Computed values

Within DFT-PBEsol, CaSr2Bi2 (space group P-3m1) is found to have an entropy at 298.15 K of 242.55 J/(mol K).
ScAlN2 (space group P4/mmm) was studied in DFT-PBEsol, where its entropy at 298.15 K equals 62.40 J/(mol K).
Within DFT-PBEsol, Y2ScAlN4 (space group R-3m) is found to have an entropy at 298.15 K of 143.68 J/(mol K).
Within DFT (LDA), α-aluminum trihydride (AlH3) (at a pressure of 3 GPa) is found to have an entropy at 298.15 K of 29.500 J/(mol K). Measurements on AlH3 (R-3c) at ambient pressure find a standard entropy of 30.6 J/(mol K) (at 298.15 K, from the low-temperature heat capacity).
Within PET-OMAD-S (machine-learned potential), LiBiSe2 (space group R-3m) is found to have an entropy at 298.15 K of 165.16 J/(mol K).
Within PET-OMAD-S (machine-learned potential), BaHgO2 (space group R-3m) is found to have an entropy at 298.15 K of 140.16 J/(mol K).
wurtzite indium monoarsenide (InAs) was studied in PET-OMAD-S (machine-learned potential), where its entropy at 298.15 K equals 79.64 J/(mol K). Experimentally, InAs (F-43m) has a standard entropy of 18.1 cal/(mol K) (298 K).
Within DFT-PBE, wurtzite boron nitride (BN) is found to have an entropy at 298.15 K of 6.950 J/(mol K). Measurements on BN (graphite type, P63/mmc) find a standard entropy of 15.4 J/(mol K) (298 K).
Lu (space group P63/mmc) (at 0.5 GPa) was studied in PET-OMAD-S (machine-learned potential), where its entropy at 298.15 K equals 49.02 J/(mol K). In the lab, Lu (hcp (A3), P63/mmc) at ambient pressure shows a standard entropy of 51.4 J/(mol K) (298 K).
Within PET-OMAD-S (machine-learned potential), rhombohedral tetraaluminium tricarbide (Al4C3) (space group R-3m) (at a pressure of 15 GPa) is found to have an entropy at 298.15 K of 81.90 J/(mol K). In experiments on Al4C3 (R-3m) at ambient pressure, the standard entropy is 89 J/(mol K) (298 K).
Within DFT-PBEsol, WNbSi4 (space group P4/mmm) is found to have an entropy at 298.15 K of 129.96 J/(mol K).
Within DFT-PBEsol, IrCuAl2 (space group P-6m2) is found to have an entropy at 298.15 K of 125.44 J/(mol K).
Within PET-OMAD-S (machine-learned potential), YTlTe2 (space group R-3m) is found to have an entropy at 298.15 K of 200.40 J/(mol K).
Within PET-OMAD-S (machine-learned potential), wurtzite cadmium(II) selenide (CdSe) is found to have an entropy at 298.15 K of 87.00 J/(mol K). As measured, it has a standard entropy of 80.3 J/(mol K) (298 K).
NiAs-type vanadium monophosphide (VP) (space group P63/mmc) was studied in DFT-PBEsol, where its entropy at 298.15 K equals 38.90 J/(mol K).